MgCd (Pmma): calculated and measured properties

Heat capacity at 300 K: calculated: PET-OMAD-S (machine-learned potential) 49.92 J/(K mol MgCd); DFT-PBEsol 50.38 J/(K mol MgCd) | experiment: 12.35 cal/(mol K) for MgCd (heat capacity, 298 K); 51.6 J/(mol K) for CdMg (heat capacity, 298 K)
Volume: calculated: PET-OMat-S (machine-learned potential) 21.57 Å³/atom; DFT (LDA) 19.42 Å³/atom; AM05 20.68 Å³/atom; DFT-PBEsol 20.46 Å³/atom; PET-OMAD-S (machine-learned potential) 20.48 Å³/atom; revTPSS 20.62 Å³/atom; r2SCAN+rVV10 20.5 Å³/atom; r2SCANh 20.92 Å³/atom; MACE-MPA-0 (machine-learned potential) 21.51 Å³/atom; DFT-r2SCAN 20.88 Å³/atom; DFT-PBE 21.63 Å³/atom | experiment: 21.31 Å³/atom (diffraction)
Formation energy: calculated: DFT-PBE -0.108 eV/atom; r2SCANh -0.107 eV/atom; DFT-r2SCAN -0.105 eV/atom; revTPSS -0.1 eV/atom; r2SCAN+rVV10 -0.106 eV/atom; MACE-MPA-0 (machine-learned potential) -0.104 eV/atom; DFT (LDA) -0.143 eV/atom; DFT-PBEsol -0.126 eV/atom | experiment: -16.7 kJ/mol for CdMg, or -0.0867 eV/atom (formation enthalpy, 298 K); -16 kJ/mol for MgCd, or -0.085 eV/atom (formation enthalpy, B19); -16.3 kJ/mol for MgCd, or -0.0846 eV/atom (formation enthalpy, B19)